Zr2Sn (I4/mmm, tetragonal)
functional: r2SCAN meta-GGA
mass per unit volume: 7.30 g cm⁻³
cohesive energy: 5.41 eV atom⁻¹
N(EF): 0.686 per eV per atom

LaSbN2I2 (Pmm2)
functional: PBE+D4
ΔHf: -0.52 eV atom⁻¹

B4 zinc monoxide, ε_biax = +3.6% in the (0001) plane, all other strains zero
functional: DFT (PBEsol)
CBM effective mass: 0.11 m_0
experiment: unstrained ZnO (hexagonal, P63mc): electron mass = 0.27 m_e (300 K)

Tl3SeCl (Pnma, orthorhombic)
functional: r2SCAN+rVV10
modulus of elasticity in shear: 5.3 GPa
Young modulus: 14.9 GPa

Na5InO4 (Pmmn, orthorhombic)
functional: r2SCAN meta-GGA
ΔHf: -1.56 eV atom⁻¹

LaMg2Al (F-43m, cubic)
functional: DFT (PBEsol)
logarithmic average phonon frequency ω_log: 12.7 meV
product λ⟨ω²⟩ of EPC constant and mean square phonon frequency: 70 meV²

dichromium pentoxide (P1, triclinic)
functional: r2SCAN+U
mass per unit volume: 2.64 g cm⁻³
E_compound − E_competing phases: 176 meV per atom

monoclinic scandium oxide fluoride
functional: HSE06 hybrid DFT
ΔHf: -3.95 eV atom⁻¹

FeCoP (P4/nmm, tetragonal)
functional: r2SCAN with spin-orbit coupling in second variation
orbital moment mL of the most magnetic atom calculated with r²SCAN: 0.043 μ_B

B2 ruthenium monoaluminide (Pm-3m, cubic)
functional: DFT-LDA
volume: 12.9 Å^3/atom
experiment: volume = 13.39 Å³/atom (diffraction)

cubic cadmium(II) selenide (F-43m, cubic), +2.4% biaxial strain parallel to (001)
functional: HSE06@PBE
calculated Eg: 1.22 eV
experiment: unstrained CdSe (sphalerite, F-43m): band gap = 1.7 eV (300 K, direct)

L12 NbRh3
functional: DFT (PBE)
ΔHf: -0.53 eV atom⁻¹

RaPdAs (P63/mmc, hexagonal)
functional: r2SCAN meta-GGA
volume: 27.7 Å^3/atom

MgBeI4 (P-42c)
functional: HSE06 hybrid DFT
calculated Eg (direct): 4.61 eV

TiCuAl (P3m1, trigonal)
functional: PET-OMAD-S (machine-learned potential)
remark: without LO-TO splitting
highest-frequency Γ mode without LO–TO splitting: 291 cm^-1

Na2ZnGe (Cmcm, orthorhombic)
functional: r2SCAN meta-GGA
mass per unit volume: 3.33 g cm⁻³
E_compound − E_competing phases: -45 meV per atom
cohesive energy: 2.08 eV atom⁻¹
N(EF): 0.059 per eV per atom

zinc-blende tin monocarbide
functional: DFT (PBEsol)
K0: 135 GPa

PbSn2IF5 (Cm, monoclinic)
functional: optB86b-vdW
exfoliation energy (E_exf): 25.2 meV/Å²

TiCuAl4 (I4/mmm, tetragonal)
functional: DFT (PBEsol)
minimum optical phonon frequency ω_min at the Γ point (imaginary modes negative): 24.21 cm^-1

LuMg3 (R-3m, rhombohedral)
functional: r2SCAN meta-GGA
mass per unit volume: 4.26 g cm⁻³
E_compound − E_competing phases: 24 meV per atom
cohesive energy: 2.38 eV atom⁻¹
N(EF): 0.88 per eV per atom

Ac2Cu2O5 (Cmcm)
functional: r2SCAN meta-GGA
calculated Eg: 0.72 eV

Sb4Te2S (R-3m, rhombohedral)
functional: rev-vdW-DF2
ΔHf: -0.13 eV atom⁻¹

LiSc(CN2)2 (P2/m, monoclinic)
functional: r2SCAN, of the electrons alone
Δn: 0.833
real part of the refractive index: 2.113

LiGeBO4 (I-4)
functional: G0W0 from r2SCAN (with r2SCAN's spin-orbit coupling added)
smallest vertical gap minus band gap by single-shot GW including spin-orbit effects: 0.30 eV